DFT results

At the r2SCAN+SOC level, tetragonal CoPdCu (P4/nmm, No. 129) shows an anisotropy constant K of 0.70 MJ/m³, a magnetic anisotropy ΔE of 0.16 meV per magnetic atom, an anisotropy field of 2.6 T, a dimensionless magnetic hardness (κ) of 1.41, a theoretical (BH)_max of 87 kJ/m³ and a spin magnetization of 0.66 T.
According to r2SCAN with HSE06 band edges, Li$_\text{Ca}$ in orthorhombic ordered Sr$_{2.5}$Ca$_{0.5}$AlO$_4$F (Fmm2, No. 42) (remark: further charges may be stable) has a ZPL of the conduction-band-to-defect transition (initial charge state 0) of 4.86 eV, a d$_{FC}$ (electron capture, initial charge state 0) of 1.45 eV, a mean phonon energy of the q → q − 1 electron-capture transition with q = 0 of 51 meV, a lower limit of the Huang-Rhys parameter for electron capture at q = 0 of 28.3, a classical barrier for nonradiative electron capture in the 0 charge state of 2.00 eV and a luminescence peak if a centre of charge 0 captures an electron radiatively of 3.41 eV.
At the PBEsol+DMFT level, TiCo2P2 (P-3m1) shows a maximum long-time d-shell magnetic moment in the paramagnetic phase of 0.167 Bohr magnetons and a largest instantaneous d-electron local moment of 1.605 Bohr magnetons.
According to HSE06, orthorhombic ordered Ga$_{0.5}$Al$_{0.5}$N(110) surface (Pmc2$_1$, No. 26) (outermost layer GaAlN$_2$, subsurface GaAlN$_2$, from the bulk band edges) has a surface ionisation energy of 6.60 eV.
According to r2SCAN, Ni2PdCuN (P4/mmm) has a logarithmic volume derivative of the magnetic moment of 3.84 and a bulk modulus B of 205 GPa.
Experiment gives unstrained AgMnO2 (C2/m) a band gap of 1.43 eV (powder, indirect optical transition). According to HSE06, monoclinic AgMnO$_2$ (C2/m, No. 12) (+1% biaxial strain in the (100) plane) (remark: not the ground state) has a computed bandgap energy of 1.84 eV.
According to r2SCAN+SOC, Mo4CuAl3 (P3m1) has an average DOS within approximately ±0.2 eV of the Fermi level of 0.714 states/eV per atom.
At the r2SCAN+rVV10 level, monoclinic YAg$_2$Te$_3$ (C2/m, No. 12) shows a resistivity–mean free path product along the worst axis of 77.3 ×10⁻¹⁶ Ω m².
According to r2SCAN+rVV10, CrAsSe4 (C2/m) (at 300 K) has a median mean free path of heat-carrying phonons of 25 nm, a median speed of heat-carrying phonons of 2.2 km s⁻¹ and a median lifetime of the phonons responsible for heat conduction of 10 ps.
According to r2SCAN, orthorhombic CaCu$_5$Si$_2$ (Immm, No. 71) (remark: metallic, and in good metals electrons carry most of the heat) has a Pugh's ratio B/G of 2.28, a longitudinal acoustic velocity of 5.27 km s⁻¹, a transverse speed of sound of 2.78 km s⁻¹, a mean sound velocity v$_m$ of 3.10 km s⁻¹, a Debye temperature T$_D$ of 377 K and a minimum phonon thermal conductivity of 1.0 W m-1 K-1.
At the r2SCAN+rVV10 level, Y2ScTe2 (P4/mbm) shows a Bader volume averaged over Y sites of 18.6 Å³, a Bader volume averaged over Sc sites of 21.1 Å³ and a Bader volume averaged over Te sites of 36.7 Å³.
At the rev-vdW-DF2 level, Na$_\text{Nb}$ (site 1 of 3) in 4Ha-NbSe$_2$ (1 in 16) (remark: doubtful: the cells may differ in a second way, such as a distortion that only some of them made, so their differences needn't come from the stated change) shows an average DOS within approximately ±0.4 eV of the Fermi level of 0.659 states/eV per atom.
According to r2SCAN with HSE06 band edges, Bi$_\text{i}$ in Bi$_2$Pt$_2$O$_7$ pyrochlore (in equilibrium with the phases into which the crystal would decompose) (remark: further charges may be stable) has a formation energy for E$_F$ in the middle of the band gap of 6.53 eV.
According to r2SCAN+rVV10, tetragonal CdIn$_4$P$_4$Se(120) surface (I-4, No. 82) has a surface ionisation energy of 5.35 eV.
According to r2SCAN+rVV10, monoclinic Sr$_2$YAlO$_5$ (C2/m, No. 12) has a computed minimum vertical gap between the valence and conduction bands of 4.15 eV.
At the LDA level, tetragonal MgGa$_2$SnN$_4$ (I-42m, No. 121) shows a computed bandgap energy of 1.29 eV.
According to HSE06, monoclinic KMo$_2$O$_2$Cl$_7$ (C2/c, No. 15) has a largest magnitude of the magnetisation integrated over one Mo-centred atomic sphere of 0.39 Bohr magnetons.
According to r2SCAN, Mg2Pd3O8 (C2/m) has an energy spacing of the two uppermost valence bands of 0.15 eV.
According to PBEsol, tetragonal NpRh$_2$Ge$_2$ (I4/mmm, No. 139) (+1.5% uniaxial strain along [001]) has an average DOS within approximately ±0.2 eV of the Fermi level of 1.779 states/eV per atom, a spin polarisation of the electronic states near the Fermi level of 74.42 %, a largest atomic spin magnetic moment of 3.639 Bohr magnetons, an elastic strain energy of 1.996 meV per atom and a tension-positive uniaxial stress of 2.621 GPa.
At the r2SCAN+rVV10 level, electron self-trapping in rhombohedral BiSbTe$_3$ (R3m, No. 160) (remark: no self-trapped carrier was found) shows a polaron self-trapping energy of 0.00 eV.
According to r2SCAN, for its lowest face, Zr3Ge2AsSeS2 (P-4m2) has a surface formation energy per unit area of 0.14 J m⁻² and a work function of 4.56 eV.
According to r2SCAN, monoclinic Hf$_2$Ti$_4$Ga$_3$N$_3$ (C2/c, No. 15) has a volume per atom of 13.6 Å³ per atom.
According to r2SCAN+rVV10, C5H9Br4FeN2 (P21) has an E(VB) − E(VB−1) in the spin channel of the valence-band maximum of 0.02 eV.
At the HSE06+SOC level, negative charge carriers (e⁻) in tetragonal LaOF shows a Seebeck coefficient α for a doping density of 1e+18/cm³ at 600 K of -830 μV/K, a Seebeck coefficient α for a doping density of 1e+19/cm³ at 600 K of -632 μV/K, a Seebeck coefficient α for a doping density of 1e+20/cm³ at 600 K of -434 μV/K and a Seebeck coefficient α for a doping density of 1e+21/cm³ at 600 K of -235 μV/K.